Calculated properties

Task: estimate the r2SCAN+rVV10 result for potassium cerium plutonium selenide (K3CePu2Se6) in C2/m.
Answer: Ce atomic magnetic moment μ(Ce) 1.03 μB and Pu atomic magnetic moment μ(Pu) 4.83 μB

Q: What does DFT-r2SCAN give for B2Mg2O5 in P1?
A: The 2p orbital population per B atom (occupied states) is 1.1, the normalized first moment of the occupied B 2p projected density of states about the VBM is -4.85 eV, the 2p orbital population per O atom (occupied states) is 5.2 and the normalized first moment of the occupied O 2p projected density of states about the VBM is -2.92 eV.

Q: What does PET-MAD-S 1.6 (machine-learned potential) give for CsMg2Cd2As3 in Pmmm?
A: The atomic volume is 27.3 Å3/atom.

Task: estimate the HSE06 with r2SCAN's spin-orbit shift result for monolayer LaOI stacked on monolayer PtO2.
Answer: computed energy gap of PtO2 3.43 eV and computed energy gap of LaOI 4.50 eV

Q: What does SCAN give for rock-salt OSr (uniaxially strained by +1.5% along [001])?
A: The atomic volume is 17.3 Å3/atom.
In experiments on unstrained OSr (Fm-3m), the volume is 17.01 Å³/atom (diffraction).

Task: estimate the DFT-HSE06 result for FKNb2O6Sr in Immm.
Answer: optical dielectric constant 3.43, index of refraction (n) 1.85, linear birefringence 0.198, optical reflectivity at photon energies below E_g 0.089 and α_e 17.8 Å³ per formula unit

Q: What does DFT-r2SCAN give for vanadium palladium boride (VPdB) in Cmcm?
A: The hyperbolic bandwidth is 0.00 eV and the ⟨ε_2^inter⟩ (800–2500 nm) is 36.

Task: estimate the DFT-r2SCAN result for a H–W defect pair (H_{i}–W_{In}) in bixbyite In2O3 in Ia-3.
Answer: association energy (W_{In}^{•••} + H_{i}^{•} → (W_{In}–H_{i})^{••••}, positive means attraction) -0.91 eV

Q: What does DFT-r2SCAN give for Ta2PtSn3 in Cmmm?
A: The atomic volume is 22.8 Å3/atom.

Task: estimate the DFT-r2SCAN result for yttrium manganese aluminum sulfide (YMnAlS4) in Imma (calculated at 300 K).
Answer: a-axis phonon thermal conductivity κ_ph 3.8 W/m·K, phonon thermal conductivity along b 3.9 W/m·K and κ_ph ∥ c 3.6 W/m·K

Q: What does DFT-r2SCAN give for CoSSe in Pmn21?
A: The formation energy from the elements is -0.38 eV atom⁻¹.

Q: What does r2SCAN+rVV10 shifted to the HSE06 gap give for thallium mercury neptunium bromide (Tl2HgNpBr6) in R3?
A: The computed absorption threshold measured from the band-gap energy is 0.15 eV, the photon energy at which the direct absorption coefficient reaches 10 μm⁻¹ is 3.44 eV, the direct absorption coefficient at 589 nm is 0.00 per μm and the maximum theoretical PV efficiency for a 0.5-micrometer-thick absorber (direct absorption only) is 13.2 %.

Q: What does DFT-PBEsol give for Ta4FeCo in I422?
A: The N(E) within ~0.4 eV of E_F is 1.044 states/eV per atom.

Q: What does DFT-r2SCAN give for hafnium iron cobalt phosphide (Hf4FeCoP2) in Pm (remark: metallic, and in good metals electrons carry most of the heat)?
A: The Pugh's ratio B/G is 1.74, the v_l is 5.05 km/s, the shear sound velocity is 2.88 km/s, the mean sound velocity v_m is 3.20 km/s, the θ_Debye is 376 K and the minimum lattice thermal conductivity κ_min is 0.94 W/m·K.

Q: What does DFT-r2SCAN give for Rh2Si in Pnma?
A: The ε_1 at 633 nm is -3.3 and the dielectric loss factor ε″ at 633 nm wavelength is 22.

Q: What does MACE-MPA-0 (machine-learned potential) give for Ga4N3P in Cm?
A: The formation energy from the elements is -0.27 eV atom⁻¹.

Task: estimate the r2SCANh result for orthorhombic O12Sc2W3.
Answer: net spin moment 0.00 μ_B/atom

Q: What does r2SCAN+rVV10 give for BaO (100) [Fm-3m] with a MgAl2O4 (100) [Fd-3m] overlayer?
A: The shortest film–substrate distance is 1.79 Å.

Task: estimate the r2SCAN+U result for O13Pb4Sb3V in Cm.
Answer: unsigned on-site spin magnetic moment (V, w/ SOC) 1.53 μB

Task: estimate the DFT-r2SCAN result for strontium calcium niobium oxide (Sr2CaNbO6) in C2/m.
Answer: main component V_zz of the EFG tensor at Sr -4.56 ×10²¹ V/m², asymmetry parameter of the electric field gradient at Sr 0.48, Sr quadrupolar coupling constant C_Q (absolute value) 33.6 MHz, highest nuclear quadrupole resonance frequency of strontium 5.50 MHz, main component V_zz of the EFG tensor at Ca -1.38 ×10²¹ V/m² and asymmetry parameter of the electric field gradient at Ca 0.44

Q: What does r2SCAN shifted to the HSE06 gap give for Sr3(AsO4)2 in R-3m?
A: The ordinary refractive index at 589 nm is 1.78 and the c-axis refractive index at 589 nm is 1.79.

Task: estimate the optPBE-vdW result for intermetallic Mo6RuCo in Pm-3 (lattice fixed to that of V6RuCo) (remark: doubtful).
Answer: N(E) within ~0.2 eV of E_F 1.208 states/eV per atom

Task: estimate the DFT-PBEsol result for lithium calcium chloride (LiCaCl3) in R3c.
Answer: hole effective mass (harmonic mean over directions) 1.279 m₀

Q: What does DFT-r2SCAN give for intermetallic Nb3Fe8Sn in P3m1?
A: The formation energy from the elements is -0.02 eV atom⁻¹.